Simulation summary

Crystal; Space group; System; experiment; Method; Remark; Result
P63/mmc MgMoN2(0001) on I4/mmm Sr4As2O(001); -; -; -; r2SCAN+rVV10; -; "work of interfacial separation 1.77 J m⁻²; smallest cross-interface atomic separation 2.46 Å; interface dipole barrier 1.01 eV"
a-SiN₁.₃₃₃; -; Ti interstitial, avg. over sites; -; DFT-HSE06; "this method missed its lab check in oxides; a learned potential made the glass; only 2 of 6 sites gave a value"; "ε_vert(+2→+1) − E_VBM 3.10 eV; vertical CTL (+2 → +1) depth from the CBM 1.07 eV"
cubic Al₅AuS₈; F-43m; 600 K; -; DFT-r2SCAN; -; "median mean free path (MFP) of heat-conducting phonons 3.0 nm; median group velocity of heat-carrying phonons 2.6 km s⁻¹; thermal-conductivity-weighted median phonon lifetime 0.98 ps"
tetragonal F₆InMnNa; P4₂nm; -; -; r2SCAN+U; -; "avg. Bader charge (Na) 0.91 e; avg. Bader charge (Mn) 1.67 e; avg. Bader charge (In) 2.20 e; avg. Bader charge (F) -0.80 e"
P-3m1 SrZn2As2(0001) on P63mc CdS(0001)A; -; -; -; r2SCAN+rVV10 with HSE06 band edges; -; "Ev(SrZn₂As₂) - Ev(CdS) 1.72 eV; Ec(SrZn₂As₂) - Ec(CdS) 0.62 eV"
MgIr2O6; P42/mnm; -; -; DFT-r2SCAN; -; "bulk-to-shear modulus ratio 2.29; longitudinal sound velocity vL 6.37 km s⁻¹; transverse wave speed cT 3.35 km s⁻¹; average speed of sound 3.74 km s⁻¹; Debye temperature 508 K; κ_min 1.5 W/(m K)"
hexagonal CeCuGe; P6₃/mmc; -0.8% biaxial strain parallel to (0001); unstrained CeCuGe (P63/mmc): ordered moment = 1.11 μB (for Ce, 1.5 K, neutron powder diffraction); DFT-PBEsol; -; "mean density of states in a window of roughly ±0.2 eV centred on EF 2.350 states/eV per atom; spin polarization ratio near the Fermi energy 73.92 %; largest local magnetic moment (spin contribution) 0.677 μ_B; energy relative to the unstrained structure 0.714 meV atom⁻¹; mean in-plane stress σ∥ (positive = tensile) -0.850 GPa"
cubic Br₆CrCs₂; Fm-3m; -; -; DFT-PBEsol; -; magnetic moment per atom 0.2 μB/atom
GaTeS3; P21/c; -; -; r2SCAN+rVV10; -; theoretical bandgap energy 0.4 eV
trigonal AlCu₂Ni₃; P-3m1; -; -; DFT-r2SCAN; -; magnetic moment per atom 0.1 μB/atom
TiFeGe; Pnma; -; -; DFT-r2SCAN; -; electronic density of states at the Fermi level N(EF) 0.25 per eV per atom
tetragonal HfO₄Si; I4₁/amd; vacancy-vacancy pair (V_O–V_O); -; DFT-HSE06; shallow levels aren't counted; "maximum stable defect charge q 4 e; lowest stable charge state -4 e"
tetragonal Cs₃P₂Ru₄Si₂Y; P4/mmm; -; -; r2SCAN+rVV10; -; volume per atom 30 Å³ per atom
monoclinic C₁₈H₁₁F; P2₁; -; -; r2SCAN+rVV10; -; "⟨V_Bader⟩(C) 11.3 Å³; ⟨V_Bader⟩(H) 6.6 Å³; ⟨V_Bader⟩(F) 16.9 Å³"
monoclinic Ag₃C₃N₃STe₂; Cm; -; -; DFT-HSE06; -; "maximum zone-centre vibrational frequency of the computational cell 2268 cm⁻¹; ΔH_mix relative to AgCNS (R3m) and AgCNTe (R3m) 3.490 meV atom⁻¹"
La2InGa; Fm-3m; -; -; DFT-r2SCAN; -; "⟨V_Bader⟩(La) 25.7 Å³; ⟨V_Bader⟩(In) 34.1 Å³; ⟨V_Bader⟩(Ga) 30.7 Å³"
tetragonal AlLaZn; P4/nmm; -; -; DFT-r2SCAN; -; volume per atom 23 Å³ per atom
orthorhombic CaSnSr; Pnma; -; -; perturbation theory (r2SCAN); -; high-frequency dielectric constant used as input to AMSET 13.1
tetragonal CaCo₂O₄; I4₁/a; -; -; r2SCAN+U; -; "energy above the convex hull 103 meV atom⁻¹; density 4.76 g/cc"
orthorhombic GePtS; Pca2₁; -; -; DFT-r2SCAN; -; "electron effective mass along c 0.22 m_e; electron effective mass along [100] 0.26 m_e; me*[010] 0.37 m_e"
Ag2HgSiS2Se2; C2; -; -; vdW-DF2; -; lowest ω_opt(Γ) (< 0 if imaginary) 22.89 cm⁻¹
orthorhombic Cl₄RbTl₃; Cmmm; -; -; r2SCAN+rVV10; -; energy offset between the first and second valence bands 0.82 eV
Ba2Be2HfO6; R-3m; -; -; DFT-r2SCAN; -; volume per atom 13 Å³ per atom
monoclinic PuRbSe₃Sn; P2₁/m; -; -; r2SCAN+rVV10; -; "NV (300 K) 7.7e+19 per cm³; energy separation to the next valence band of the same spin 0.24 eV; magnitude of the VBM offset between spin channels 0.58 eV"